1. NpAlAcO6 [P312]: r2SCAN shifted to the HSE06 gap RI (long-wavelength limit) 1.99, electronic contribution to the dielectric constant 3.96, n(589 nm) 2.04, long-wavelength birefringence 0.088, birefringence (λ = 589 nm) 0.099, Vd 28
2. C9H6DyN3O7 [P-1]: r2SCAN+rVV10 (remark: 4f levels left out) hull distance 174 meV/atom, density 2.74 g/cc
3. Ga2YCa [P4/mmm]: r2SCAN principal EFG component Vzz at the Ca site -0.42 ×10²¹ V/m², asymmetry parameter of the electric field gradient at Ca 0.00, magnitude of the Ca quadrupole coupling constant 0.412 MHz, frequency of the uppermost Ca NQR line 0.088 MHz, principal EFG component Vzz at the Y site 2.80 ×10²¹ V/m², asymmetry parameter of the electric field gradient at Y 0.00
4. TiS3 [Cmcm], holes: r2SCAN + SOC (remark: The undoped crystal's own electrons and holes change the coefficient by 10 μV/K or more up to 10¹⁹ per cm³ at 600 K and up to 10¹⁹ at 900 K, and the second set's often at heavier doping and lower temperature too. Those values hang on the gap, and on giving electrons and holes the same relaxation time. r2SCAN usually makes a gap too narrow. HSE06 gives these bands a gap of 1.00 eV) maximum power factor per unit relaxation time (PF/τ) for Seebeck magnitudes ≥ 100 μV/K at 300 K 4.8 ×10¹⁰ W/(m K² s), maximum power factor per unit relaxation time (PF/τ) for Seebeck magnitudes ≥ 100 μV/K at 600 K 16 ×10¹⁰ W/(m K² s)
5. Ta3ZrN4 [Pm-3m]: r2SCAN photon-energy span of the optically clear window above the lowest-lying plasmon mode 0.00 eV, width of the photon-energy interval showing hyperbolic behaviour 0.00 eV, CIELAB chroma 4, CIE 1976 lightness (L*) 96, a* 0.00, color coordinate b* 4
6. LaCaSrSbO6 [P-1]: r2SCAN mh* (11° from c) 1.3 m0, hole mass mh at 11 degrees from [1−10] 2.6 m0, hole mass mh at 2 degrees from [110] 22 m0
7. inverse spinel nickel ferrite [Imma]: revPBE+D3 (remark: D3 may have made this false) ΔHf -1.12 eV/atom [experiment: NiFe2O4 (cubic, Fd-3m): formation enthalpy -1077 kJ/mol]
8. red lead (Pb3O4) [Pbam], -0.75% biaxial strain in the (100) plane: M06-SX calculated E_gap 2.16 eV [experiment: unstrained Pb3O4 (red lead, P42/mbc): band gap 2.25 eV]
9. TiPd2Pt5 [Pbam]: r2SCAN unscreened Drude plasma energy 3.38 eV, smallest principal value of unscreened ħω_p 2.45 eV, negative of the ratio of the real to the imaginary part of the permittivity at 633 nm 0.50, αs (opaque sample) 29 %, visible light transmittance of a 10 nm film 12 %, energy width ΔE of the hyperbolic window 0.00 eV
10. BeO (10-10) deposited on CsICl2 (12-32): r2SCAN+rVV10 with HSE06 band edges valence band lineup (film measured from the substrate) -1.51 eV, conduction band lineup (film measured from the substrate) 4.88 eV
11. ZnPt5 [P4/mmm]: vdW-DF-cx ΔHf -0.20 eV/atom
12. calcium ferrite-type strontium scandate, scandium-on-strontium antisite defect (Sc_Sr), in the growth that favours it most: r2SCAN with HSE06 band edges (remark: further charges may be stable) formation energy at the VBM for charge state +1 -2.96 eV
13. Ir3ZrRhBi3O14(21-31) surface [R-3m]: r2SCAN surface energy 1.21 J/m²
14. InICl2 [C2/m]: r2SCAN + SOC SOC-induced valence-band spin splitting 0.00 meV, valence-band spin-splitting coefficient α 0.00 eV Å, SOC-induced conduction-band spin splitting 0.00 meV, k-linear conduction-band spin-splitting coefficient 0.00 eV Å
15. LaS (100) contact on RbDyS2 (0001): r2SCAN+rVV10 with HSE06 band edges (remark: this method failed a lab check: a barrier's change between two metals on one substrate; 4f levels left out) n-type Schottky barrier height 2.72 eV, p-type Schottky barrier height 0.423 eV
16. BiCuO5As [P-1]: HSE06 calculated smallest direct gap 3.91 eV, calculated band gap including spin-orbit coupling 3.84 eV
17. PtIr2Ni [Pmm2]: r2SCAN magnitude of the Ni spin magnetic moment with spin-orbit coupling 0.49 μB, total spin moment M_spin with spin–orbit coupling (SOC) 0.67 μB per formula unit
18. CdTlSbCl6(11-20) surface [P312], 13.7 Å film: HSEsol calculated smallest direct gap 4.086 eV
19. TiAl (101) contact on Mg2V2O7 (010): r2SCAN+rVV10 with HSE06 band edges (remark: this method failed a lab check: a barrier's change between two metals on one substrate) n-type Schottky barrier height 0.49 eV, p-type Schottky barrier height 3.73 eV
20. IrCoTa10 [C2/m]: r2SCAN average DOS within approximately ±0.4 eV of the Fermi level 0.698 states/eV per atom, spin polarization P close to the Fermi level 4.40 %, maximum site-projected spin moment 1.454 μB, formation energy referenced to the Cmmm phases of Ta5Ir and Ta5Co 3.011 meV/atom
21. NbLiRb2S4 [Fddd]: HSE06 calculated smallest direct gap 3.22 eV, calculated band gap including spin-orbit coupling 3.13 eV
22. UH12C8O6 [P-1]: r2SCAN+rVV10 √⟨u²⟩ per Cartesian component for U at 0 K 0.033 Å, √⟨u²⟩ per Cartesian component for H at 0 K 0.139 Å, √⟨u²⟩ per Cartesian component for C at 0 K 0.065 Å, √⟨u²⟩ per Cartesian component for O at 0 K 0.070 Å
23. magnesium tantalate (MgTa2O6) [Pbcn], gap: HSE06, wavelength: 800, thickness: 500: an independent-particle absorption spectrum (r2SCAN, shifted to HSE06's gap) calculated absorption onset relative to the band gap 0.16 eV, n(800 nm) 2.05, birefringence (λ = 800 nm) 0.070 [experiment: MgTa2O6 (P42/mnm): refractive index 2.07 (in the basal plane, direct focusing in a polarizing microscope)]
24. CdZnO2 [Cm], neutral O vacancy (site 7 of 8), 32-atom cell: HSE06 calculated width of the largest electronic gap close to EF 1.391 eV, calculated E_LUMO − E_HOMO 1.391 eV